First-principles data

| crystal | symmetry | system | lab value | functional | remark | result |
|---|---|---|---|---|---|---|
| trigonal HgZn₅S₅Se | P3m1 | -0.8% uniaxial strain along [0001] | - | HSE | - | calculated band gap 2.11 eV |
| CaMg4Pd15 | P4/mmm | - | - | r²SCAN | - | colour CIELAB (L*) 80; colour CIELAB (a*) 0.00; colour CIELAB (b*) -1; colour CIELAB (C*) 1 |
| orthorhombic Mg₄Te₃S | Pmn2₁ | free carriers (electrons) | - | r2SCAN+SOC | - | Seebeck coefficient at 900 K (doping 1e+18 per cm³) -464 μV/K; Seebeck coefficient at 900 K (doping 1e+19 per cm³) -273 μV/K; Seebeck coefficient at 900 K (doping 1e+20 per cm³) -135 μV/K |
| monoclinic MnHCO₃ | P2₁/c | - | - | HSE | - | sizes of the largest moments within atomic spheres (Mn) 4.23 μB |
| TaMoS2Se2 | P2/m | sheet, 1 layer | - | rVV10 | - | cleavage energy 0.47 J/m² |
| rhombohedral KHF₂ | R-3m | - | KHF2 (I4/mcm): highest zone-centre phonon 1450 cm⁻¹ (infrared absorption between 90 and 293 K) | optPBE-vdW | without LO-TO splitting | highest zone-center phonon frequency 1412 cm⁻¹ |
| cubic Ir₃Si₇ | Im-3m | - | - | r²SCAN | - | mean electron effective mass 0.35 electron masses |
| monoclinic La₄RhIrTe₂ | P2/m | - | - | r2SCAN+rVV10 | - | interband ε2 (3 eV) 15; interband ε2 (5 eV) 9.5 |